Simulation summary

alpha-sodium iridate; r2SCAN+D4; Ir spin magnetic moment ms 0.45 μB [measured: ordered moment 0.22 μB (single crystal, for Ir, single-crystal neutron diffraction)]